Simulation summary

With r2SCAN meta-GGA, we obtain for potassium sodalite (Al3K4Si3O12Cl) a cell volume per atom of 17.4 Å3/atom.
With r2SCAN+rVV10, we obtain for β-elemental tin in #141 (spin-unpolarized) a cell volume per atom of 27.1 Å3/atom. When Sn (I41/amd) is measured, the volume is 27.05 Å³/atom (diffraction).
With DFT (PBE), we obtain for NbTaS in #129 a cell volume per atom of 17.4 Å3/atom.
Calculations on Mg2SrN2 in #164 (+1.6% biaxial strain parallel to (0001)) with PET-OMAD-S (machine-learned potential) yield a cell volume per atom of 14.6 Å3/atom.
Calculations on CdO in P63/mmc with HSE06 hybrid DFT yield a cell volume per atom of 15.3 Å3/atom. Experimentally, CdO (Fm-3m) has a volume of 12.94 Å³/atom (diffraction).
With r2SCAN meta-GGA, we obtain for Rh7Sc4Si6 in #229 a cell volume per atom of 15.1 Å3/atom.
With r2SCAN meta-GGA, we obtain for BaI2·2H2O in C2/c a cell volume per atom of 18.9 Å3/atom.
Calculations on Mo2NbO6 in #7 with r2SCAN+U yield a cell volume per atom of 11.9 Å3/atom.